Debye temperature: theory against experiment

Cr3Ir (Pm-3n). Experiment gives 449 K (calorimetric, specific heat). Calculations give 445 K with r2SCAN+rVV10, 433 K with PBE and 456 K with PBEsol.

chalcopyrite ZnSnAs2. Experiment gives 266 K (chalcopyrite, calorimetric, 0 K value, low-temperature specific heat), 271.1 K (low-temperature limit) and 270 K (from elastic constants). Calculations give 287 K with HSE06, 285 K with r2SCAN and 274.4 K with LDA.

Nb4NiSi (P4/mcc). Measurements give 415 K (calorimetric, heat capacity). Calculations give 490 K with r2SCAN.

Hg2Os2O7 pyrochlore. In the lab it is 270 K (from the low-temperature heat capacity, on an aggregate of small crystals) and 270.2 K (cubic pyrochlore, calorimetric, heat capacity). Calculations give 405 K with r2SCAN.

layered perovskite Sr2RuO4 (I4/mmm). In the lab it is 465 K (300 K, from elastic constants by resonant ultrasound spectroscopy), 417 K (polycrystal, calorimetric, low-temperature limit, fit 4-12 K, relaxation calorimetry) and 414 K (polycrystal, calorimetric). Calculations give 468 K with PBEsol, 498 K with HSE06 and 485 K with LDA.

cubic BaF2 (Fm-3m). In the lab it is 294 K (CaF2 type, 298 K, diffraction, X-ray Debye-Waller factors), 280.8 K (fluorite, 298 K, from elastic constants, from room-temperature elastic constants), 282 K (from elastic constants, ultrasonic elastic constants at low temperature) and 283 K (cubic). Calculations give 281.7 K with HSE06, 282.1 K with PBEsol and 281.6 K with r2SCAN.

BaFe2Se3 (Pnma). Experiment gives 435 K (powder, from Debye-model fit to temperature dependence of 57Fe centre shift, Mössbauer centre shift), 205 K (orthorhombic, double chains of edge-sharing FeSe4 tetrahedra, single crystal, calorimetric, heat capacity) and 183 K (polycrystal, calorimetric, T^3 term of a T^3 + T^5 fit to low-temperature heat capacity). Calculations give 213 K with PBEsol, 204 K with r2SCANh and 204 K with r2SCAN.

rock-salt GdS. Measurements give 325 K (NaCl structure, from elastic constants). Calculations give 306 K with r2SCAN.

FeB-type LaSi (Pnma). Experiment gives 317 K (ceramic, calorimetric, heat capacity). Calculations give 312 K with PBEsol and 271.8 K with PET-OMAD-S (machine-learned potential).

UNiGa (P-62m). Experiment gives 290 K (single crystal, calorimetric, specific heat). Calculations give 197 K with SevenNet-l3i5 (machine-learned potential) and 265.5 K with PBEsol.

LaNiSi (I41md). Measurements give 230 K (polycrystal, calorimetric, T³ term of the low-temperature heat capacity) and 229 K (polycrystal, calorimetric, γT + βT³ fit of the normal-state heat capacity). Calculations give 289 K with r2SCAN.

CaAl2Si2 (P-3m1). In the lab it is 390 K (CaAl2Si2 type, calorimetric, relaxation calorimetry). Calculations give 531 K with r2SCAN, 460.4 K with PET-OMAD-S (machine-learned potential) and 497.5 K with PBEsol.

LTO La2CuO4. Experiment gives 460 K (ceramic, calorimetric, low-temperature specific heat) and 385 K (calorimetric, quoted from Junod's 1989 specific-heat review). Calculations give 421 K with r2SCAN.

CuCrS2 (R3m). Measurements give 261 K (polycrystal, from elastic constants, from pulse-echo speeds of sound at room temperature). Calculations give 422 K with r2SCAN.

galena (PbS) (Fm-3m). Experiment gives 228 K and 225 K (NaCl type, calorimetric). Calculations give 232.3 K with PBEsol, 237.4 K with LDA and 234 K with PBE0.

rutile-type RuO2. Measurements give 544 K (single crystal, calorimetric, T^3 term of specific heat down to 2 K) and 650 K (calorimetric, heat capacity at 0.54-10 K). Calculations give 600 K with r2SCAN.